Computed values

crystal, symmetry, system, theory, mean atomic volume [Å³ per atom], measured
zinc-blende CdSe, F-43m, at 1 GPa, PET-OMat-S (machine-learned potential), 29.3, CdSe (P63mc) at ambient pressure: volume = 28.05 Å³/atom (diffraction)
Hf3Se2S4, "C2/m, No. 12", -, r2SCAN+rVV10, 23.5, -
CsGeI3, "R3m, No. 160", -, vdW-DF-cx, 41.2, "volume = 42.79 Å³/atom (293 K, diffraction)"
LiMnRuBr6, "P312, No. 149", -, r2SCAN+U+rVV10, 26.0, -
TiNi2Sn, "Fm-3m, No. 225", -, MS2, 13.8, volume = 14.11 Å³/atom (diffraction)
Be, P-3m1, -, r2SCAN, 7.9, Be (P63/mmc): volume = 8.11 Å³/atom (diffraction)
ZnSiN2, "P3m1, No. 156", under biaxial strain of +1% in the (0001) plane, PET-OMat-S (machine-learned potential), 10.9, -
IrAl2, "P4/mmm, No. 123", -, r2SCAN, 16.9, -